orthorhombic Co2Ni3Be4Si2 (space group Immm) / r²SCAN / E_f: -0.40 eV/atom
Sr4Pt3Cu (space group Pmm2) / r²SCAN / stiffness coefficient c44: 28.7 GPa / stiffness coefficient c55: 24.0 GPa / stiffness coefficient c66: 29.1 GPa
tetragonal ZnTa2N4 (space group I-42d) / r²SCAN / magnetization M: 0.00 μB per atom
Cu2MnSn3S8 (space group R-3m) / r²SCAN / Fermi-level density of states g(E_F) in the presence of SOC: 0.008 per eV per atom
hexagonal SrPt3Al2 (space group P6/mmm), neutral strontium monovacancy, Sr-rich / r²SCAN / defect formation enthalpy ΔH_f: 3.10 eV
triclinic C18H12Br2N2Pd (space group P-1) / r2SCAN+rVV10 / distance to the convex hull: 223 meV/atom / energy of cohesion: 5.27 eV/atom / density ρ: 2.22 g/cm^3
ZrCr2Mn (space group F-43m) / r²SCAN / cell volume per atom: 13.4 Å3/atom
monoclinic barium dicarbide (space group C2/m) / optB88-vdW (remark: without LO-TO splitting) / highest Γ-point phonon frequency: 1819 cm^-1 [observed: BaC2 (I4/mmm): highest zone-centre phonon = 1832 cm⁻¹ (powder)]
cubic MgZn7Se8 (space group F-43m), zirconium at the magnesium position / HSE06 (remark: further charges may be stable) / charge-state transition level (+2/+1) referenced to the VBM: 1.39 eV / charge-state transition level (+2/+1) under the CBM: 1.10 eV / charge-state transition level (+1/0) referenced to the VBM: 2.37 eV / charge-state transition level (+1/0) under the CBM: 0.12 eV
amorphous Sc0.6Nb0.4O1.38N0.35 on GaN / r2SCAN with hybrid band edges (remark: a learned potential made the glass; this method failed a lab check: barrier for electrons) / conduction band offset (Sc0.6Nb0.4O1.38N0.35 relative to GaN): 0.932 eV
BaCu2Se2 (space group Pnma), -1.5% biaxial strain in the (001) plane / evGW@r2SCAN / absorption edge at α = 10 μm⁻¹: 2.274 eV / optical reflectivity at a wavelength of 589 nm: 29.80 % / optical constant n at 589 nm: 3.358 / extinction coefficient at 589 nm: 0.378 / optical constant n at 193 nm: 2.366 / extinction coefficient at 193 nm: 1.598
tetragonal CaMgAu2Al (space group I-4m2) / r²SCAN / ρλ along the worst axis: 16.2 ×10⁻¹⁶ Ω m²
MnFeHfGe2 (space group I-4m2) / PBEsol / bulk elastic modulus: 169 GPa
orthorhombic Fe5NiPt2 (space group Pbam) / r²SCAN / intraband plasma frequency: 5.48 eV / rms band velocity at the Fermi level: 4.36 ×10⁵ m/s / electrical resistivity times electron MFP: 10.8 ×10⁻¹⁶ Ω m² / smallest principal plasma frequency: 5.37 eV / plasma frequency along the direction where it is highest: 5.64 eV / ρλ product along the best axis: 9.15 ×10⁻¹⁶ Ω m²
triclinic Y2CuGe4O12 (space group P-1) / r²SCAN / magnetization M: 0.05 μB per atom
tetragonal MgCd4Te5 (space group I-4m2), lithium at the magnesium position, in the growth that favours it most / r2SCAN+rVV10 with HSE06 band edges / ΔE_f(q = +1) with the Fermi energy at the VBM: 1.28 eV / ΔE_f(q = 0) with the Fermi energy at the VBM: 1.07 eV / ΔE_f(q = -1) with the Fermi energy at the VBM: 1.15 eV